Formula	Symmetry	Case	Method	Remark	Result	lab value
barium nickel fluoride	Cmc21	-	r2SCAN+U	-	calculated E_g^dir 5.00 eV	-
InAlO3	R3m	(0001) biaxial strain, ε = +1.2%	DFT-PBE	-	atomic volume 11.4 A^3/atom	-
TlSbSe2	P21/m	-	HSE06+D3	-	atomic volume 26.4 A^3/atom	TlSbSe2 (Cmmm): volume = 28.21 Å³/atom (diffraction)
TiNbTaAl5	P4/mmm	-	DFT-PBEsol	-	stiffness matrix element C44 98.20 GPa; Poisson's ratio (Voigt–Reuss–Hill average) 0.260	-
YbTa2O6	P-31m	-	hybrid DFT (HSE06)	-	calculated E_g^dir 1.32 eV	-
SmBiV2O8	I4132	-	DFT (r2SCAN)	4f levels left out	calculated band-gap energy 3.04 eV	-
CaNb2N2	P-3m1	-	DFT (r2SCAN)	-	density 6.13 g/cm^3; cohesive energy of the solid 5.92 eV/atom; density of states at the Fermi level 0.609 per eV per atom	-
L12 trinickel silicide	-	under uniaxial strain of +0.8% in the [111] direction	DFT-PBEsol	-	lowest optical phonon frequency at Γ (imaginary shown as negative) 204.2 cm^-1	-
SrCo2OsO6	P-31c	-	r2SCAN+U	-	calculated band-gap energy 0.00 eV	-
NaPrF4	P3	-	hybrid DFT (HSE06)	4f levels left out	calculated E_g^dir 9.71 eV	-
Ti2Si2N5	P-3m1	-	r2SCAN+rVV10	-	minimum ħω_p over polarizations 0.19 eV; solar-weighted absorptance of a planar surface 67 %; LSPR quality factor −ε′/ε″ (λ = 633 nm) 0.00; R(633 nm) 34 %	-
SrIrSi	P4/nmm	-	DFT (r2SCAN)	-	room-temperature resistivity 24.0 μΩ cm	-
K2AgPdCl6	Fm-3m	-	r2SCAN+rVV10	-	density 3.42 g/cm^3; energy relative to competing phases 8 meV atom⁻¹; cohesive energy of the solid 3.10 eV/atom; density of states at the Fermi level 0.20 per eV per atom	-
AgZn2InSe4	I-4	-	r2SCAN, with polar phonons by Feynman's polaron	-	m_p* (large electron polaron) 0.100 m_e	-
alpha-MgCl2	R-3m	sheet, 2 layers	PBE+D3(BJ)	-	energy of cleavage 0.20 J/m²	-
Cs2CrS2	P-1	-	DFT (r2SCAN)	-	atomic volume 32.5 A^3/atom	-
LiAlSi	F-43m	-2% biaxial strain in the (110) plane	DFT (LDA)	-	lowest optical phonon frequency at Γ (imaginary shown as negative) 370.1 cm^-1	-
CsCl-type IrAl	-	-	optB86b-vdW	doubtful	density of states within about 0.2 eV of the Fermi energy 0.251 states/eV per atom; mean magnitude of the group velocity on the Fermi surface 3.823 10⁵ m/s	-
K6BaS4	P42/nmc	gap: HSE06, wavelength: 589, thickness: 500	an independent-particle absorption spectrum (r2SCAN, shifted to HSE06's gap)	-	calculated energy of the absorption threshold above the fundamental gap 0.32 eV; refractive index at a wavelength of 589 nm 1.84; 589 nm birefringence 0.023	-
rutile tin dioxide	P42/mnm	(001) biaxial strain, ε = +1%	GW (G₀W₀@PBE)	-	calculated band-gap energy 2.35 eV	unstrained SnO2 (P42/mnm): band gap = 3.5 eV (approximate)
La2CuFeO6	R-3	-	r2SCAN+U	-	magnetic moment per atom 0.30 Bohr magnetons per atom	-
Y2ScAlO6	P21/c	-	hybrid DFT (HSE06)	-	calculated E_g^dir 6.47 eV	-
Cs2InSbI6	Fm-3m	-	hybrid DFT (HSE06)	-	calculated band-gap energy 0.00 eV	-
Pb2CuIn3S7	P1	spin-unpolarized	DFT (r2SCAN)	-	atomic volume 22.3 A^3/atom	-